Simulation summary

compound	symmetry	system	theory	remark	result	observed
Hf2MoN3	Immm	-	PET-OMat-S (machine-learned potential)	-	lowest zone-center optical phonon frequency (negative if imaginary) -133.2 cm^-1	-
CuPt-ordered InGaP2	R3m	Dy on In's site, in the growth that favours it most	r2SCAN with HSE06 band edges	-	charge-state 0 formation energy (EF at the VB maximum) 2.03 eV; charge-state -1 formation energy (EF at the VB maximum) 4.34 eV	-
Pd2PtZn5	I4/mmm	-	r²SCAN	-	free-carrier plasma energy without interband screening 6.18 eV; minimum Drude plasma frequency over polarization directions 5.87 eV; lowest plasmon energy 13.88 eV; plasmonic figure of merit −ε′/ε″ at 633 nm 1.7; opaque-surface solar absorptance α_sol 25 %; visible light transmittance of a 10 nm film 41 %	-
Al2InN3	Cmc21, #36	-	a calculation of effective masses (r2SCAN on HSE06's structure, without spin-orbit coupling)	-	direction-averaged hole mass 1.57 mₑ; lowest hole effective mass in any crystal direction 0.83 mₑ; highest hole effective mass in any crystal direction 2.92 mₑ; hole density-of-states effective mass 2.00 mₑ; vertical energy spacing from the valence band edge to the next band below 0.07 eV; minimum VB1–VB2 splitting over states near the VBM 0.00 eV	-
Pd4TiZrHfAs4	Pm, #6	for T = 600 K	r²SCAN	metallic, and in good metals electrons carry most of the heat; the lattice part leaves out scattering by electrons, so may be too high	lattice thermal conductivity κL of an individual 100 nm crystallite along the a axis 0.95 W/m-K; intragrain lattice thermal conductivity along b for a grain size of 100 nm 1.2 W/m-K; lattice contribution to the thermal conductivity along c within one grain of size 100 nm 1.2 W/m-K	-
Ag2LaGeSi	I4mm, #107	-1.2% biaxial strain parallel to (001)	HSE	-	lowest zone-center optical phonon frequency (negative if imaginary) 95.05 cm^-1	-
EuMnO3	Pnma	-	revPBE	-	cell volume per atom 12 Å^3/atom	volume 11.67 Å³/atom (diffraction)
WY6O12	R-3, #148	F dopant on an O site, 18f site at (0.03, 0.22, 0.4), most favorable growth conditions for the defect	r2SCAN with HSE06 band edges	-	charge-state +1 formation energy (EF at the VB maximum) -3.00 eV; charge-state 0 formation energy (EF at the VB maximum) 0.73 eV	-